compound  symmetry  case  functional  result  measured
Mn2Na2Se6Si  C2/m  -  HSE06  calculated bandgap Eg for a single spin orientation 1.85 eV  -
ordered Na2Se0.8S0.2  I4/m  -  r2SCAN+rVV10  number of 4p electrons per selenium atom in filled states 5.4; centroid of the occupied Se 4p PDOS (E_VBM = 0) -0.62 eV; number of 3p electrons per sulfur atom in filled states 5.4; centroid of the occupied S 3p PDOS (E_VBM = 0) -0.78 eV  -
Sr2LaNbO6  P21/c  -  r2SCAN  εs 40.3  Sr(La0.5Nb0.5)O3 (alloy, P21/c): static permittivity 27.5 (ceramic, at 8.3 GHz)
Zr6IrP2  P-62m  -  r2SCAN  elastic shear modulus 66.4 GPa; elastic modulus 172 GPa; Poisson's ratio σ 0.30; density 7.68 g/cm3; bulk modulus 140 GPa; universal elastic anisotropy index 0.24  -
t-lanthanum orthovanadate  -  -  DD-r2SCANH with spin-orbit coupling  calculated band gap Eg 5.67 eV  LaVO4 (monoclinic monazite, P21/c): band gap 3.5 eV (powder)
Ir2W  Cmcm  -  LDA  density of states within about 0.2 eV of the Fermi energy 0.582 states/eV per atom  -
Rb2CuMnSe4  Fddd  -  r2SCAN+rVV10  Curie transition temperature 45 K; mean-field estimate of the ordering temperature 79 K; Curie-Weiss temperature θCW 79 K; energy span of the magnon dispersion 36 meV; magnon stiffness 86 meV Å²; exchange stiffness 0.31 pJ/m  -
BaSrCa2O2Te2  P3m1  +2.4% biaxial strain in the (0001) plane  r2SCAN+D4  lowest Γ-point phonon frequency excluding acoustic modes (imaginary reported as negative) 49.20 cm-1; average ε∞ 4.211; direction-averaged n(0) 2.052; Δn (ne − no) -0.019  -